Simulation summary

orthorhombic germanium disulfide (space group Ibam, No. 72) by RPA@r2SCAN (remark: doubtful: it includes the strain energy of another functional's geometry) -> formation energy per atom -0.5 eV atom⁻¹ [experiment: GeS2 (P21/c): formation enthalpy = -125 kJ/mol (at 298 K, by fluorine bomb calorimetry)]
VRhPt (space group Cmcm) by DFT-r2SCAN (remark: metallic, and in good metals electrons carry most of the heat) -> K/G 2.38, longitudinal wave velocity 5.48 km s⁻¹, transverse sound velocity 2.84 km s⁻¹, average sound velocity 3.18 km s⁻¹, Debye temperature 394 K, glass limit of κ_lat 1.1 W/m·K
monoclinic MgHg2Te3 (magnesium mercury telluride) (space group Cc, No. 9), (010) face, top layer MgHgTe2, then Hg2Te2, from the bulk band edges by DFT-HSE06 -> surface electron affinity χ 4.5 eV
tetragonal Zr-Cu-Ag compound Zr6CuAg (space group I4/mmm, No. 139) by DFT-r2SCAN -> R at λ = 450 nm 54 %, R at λ = 550 nm 61 %, R at λ = 633 nm 66 %, R at λ = 650 nm 66 %
tetragonal B2AsP (space group P-4m2, No. 115), point defect As_{B} by r2SCAN with HSE06 band edges -> zero-phonon line for electron capture in charge state +2 0.96 eV, Franck-Condon shift dFC for capture of an electron by a center of charge +2 0.19 eV, mean phonon energy ħω for electron capture at q = +2 46 meV, lower limit of the Huang-Rhys parameter for electron capture at q = +2 4.2, classical activation energy for non-radiative electron capture by a centre of charge +2 0.78 eV, Eem (radiative e⁻ capture, initial charge +2) 0.77 eV
rhombohedral KBa3BiO6 (potassium barium bismuth oxide) (space group R-3c, No. 167) by DFT-r2SCAN -> hole effective mass in the ab plane 4.6 m₀, mh* along c 4.9 m₀
Ag8CuF6 (space group P-1) by DFT-HSE06 -> maximum absolute site-projected moment within Cu spheres 0.81 μ_B
monoclinic Gd4Po3S4 (space group C2/m, No. 12) by r2SCAN+rVV10 -> me* 0.31 m₀
rhombohedral Ca-Zn-Ga compound Ca2Zn15Ga2 (space group R-3m, No. 166) by DFT-r2SCAN -> n(Zn 3d) per atom summed over filled states 10, normalized first moment of the occupied Zn 3d projected density of states about EF -7.82 eV, n(Ga 4s) per atom summed over filled states 1.5, normalized first moment of the occupied Ga 4s projected density of states about EF -6.54 eV, n(Ga 4p) per atom summed over filled states 3.3, normalized first moment of the occupied Ga 4p projected density of states about EF -3.71 eV
orthorhombic zirconium germanate (space group Cmmm, No. 65) by SevenNet-0 (machine-learned potential) -> V/N 12 A^3/atom [experiment: ZrGeO4 (I41/a): volume = 10.41 Å³/atom (diffraction)]
orthorhombic BaAg2SiSe4 (space group I222, No. 23) by r2SCAN+rVV10 and r2SCAN (remark: signs depend on the cell's orientation) -> piezoelectric constant d14 -0.4 pC/N, piezoelectric constant d25 8.4 pC/N, piezoelectric constant d36 1.0 pC/N
rhombohedral K4ZnAs2 (potassium zinc arsenide) (space group R-3m, No. 166) by r2SCAN+rVV10 -> net magnetic moment μ 0.0 Bohr magnetons per atom
tetragonal Mg-In-Ga compound MgIn2Ga9 (space group P4/mmm, No. 123) by DFT-r2SCAN -> interband part of Im ε(ω) at a photon energy of 0.5 eV 184, interband part of Im ε(ω) at a photon energy of 0.75 eV 110, interband part of Im ε(ω) at a photon energy of 1 eV 72, interband part of Im ε(ω) at a photon energy of 1.25 eV 55, interband part of Im ε(ω) at a photon energy of 1.5 eV 43, interband part of Im ε(ω) at a photon energy of 2 eV 23
monoclinic Y2O2(O2) (space group C2/m, No. 12) by DFT-HSE06 -> calculated band gap Eg 5.7 eV
ZnPtF5 (space group C2/c) by DFT-HSE06 -> maximum absolute site-projected moment within Pt spheres 0.50 μ_B
tetragonal Ba-Ga-Sn compound BaGa2Sn6 (space group P4/mmm, No. 123) by DFT-r2SCAN -> average QTAIM charge of Ba 1.23 e, average QTAIM charge of Ga -0.37 e, average QTAIM charge of Sn -0.08 e